DFT results

MnRh5Ir2 (space group I4/mmm) | r²SCAN | formation energy: -0.12 eV per atom
Ca$_2$ZrO$_4$ (space group I4/mmm) | vdW-DF | formation energy: -3.46 eV per atom
Ni$_3$Rh$_2$Pt$_4$ (space group C2/m) | r²SCAN | formation energy: -0.06 eV per atom
TiCoPtCu (space group Pmmm) | r²SCAN | formation energy: -0.44 eV per atom
enstatite (magnesium metasilicate) | r²SCAN | formation energy: -3.07 eV per atom [observed: formation enthalpy = -1545.6 kJ/mol (enstatite, 298 K, assessed for consistency with phase equilibria)]
Nb$_2$Ni (space group I4/mcm) | MS-PBEl | formation energy: -0.19 eV per atom
CaMgSn3O8 (space group P63mc) | HSE06 | formation energy: -2.03 eV per atom
Ba$_6$In$_2$O (space group R$\bar{3}$) | r²SCAN | formation energy: -0.91 eV per atom
La$_2$Au$_3$ZnSi$_4$ (space group P$\bar{4}$m2) | r²SCAN | formation energy: -0.64 eV per atom
Hf$_2$Mo$_3$Si (space group R$\bar{3}$m) | r²SCAN | formation energy: -0.34 eV per atom
Nb$_3$Co$_5$ (space group Cmmm) | r²SCAN | formation energy: -0.03 eV per atom
P2O2S (space group P-3m1) | RPA@r2SCAN | formation energy: -0.53 eV per atom
Ba$_x$Sr$_{1-x}$Cu$_2$O$_2$ (x = 0.375) (space group I4$_1$/amd), random alloy | r²SCAN | formation energy: -1.51 eV per atom
SrTaSO$_7$ (space group P1) | r²SCAN | formation energy: -2.37 eV per atom
SrCa2N (space group R-3m) | r2SCAN+rVV10 | formation energy: -0.59 eV per atom
Cd$_3$Mg$_2$STe$_4$ (space group R3m) | r2SCAN+rVV10 | formation energy: -0.77 eV per atom
zinc telluride (space group P6$_3$mc) | r2SCAN+rVV10 | formation energy: -0.53 eV per atom [observed: ZnTe (F-43m): formation enthalpy = -119 kJ/mol (at 298 K)]
Sr$_2$ZnSeO$_6$ (space group Fm$\bar{3}$m) | BEEF-vdW | formation energy: -1.82 eV per atom
Ru$_2$GaP (space group P4/mmm) | GGA-PBEsol | formation energy: -0.45 eV per atom
AcMn$_2$O$_6$ (space group P$\bar{3}$1m) | r2SCAN+U | formation energy: -2.32 eV per atom
CrMn2Co (space group Fm-3m) | MS-PBEl (remark: doubtful) | formation energy: -0.18 eV per atom
CuInI$_4$ (space group I$\bar{4}$) | r2SCAN+rVV10 | formation energy: -0.47 eV per atom
Cs$_7$(CN)I$_6$ (space group R3) | r²SCAN | formation energy: -1.49 eV per atom
In$_x$Ru$_{1-x}$Sb (x = 0.733) (space group F$\bar{4}$3m), random alloy | r2SCAN+rVV10 | formation energy: 0.06 eV per atom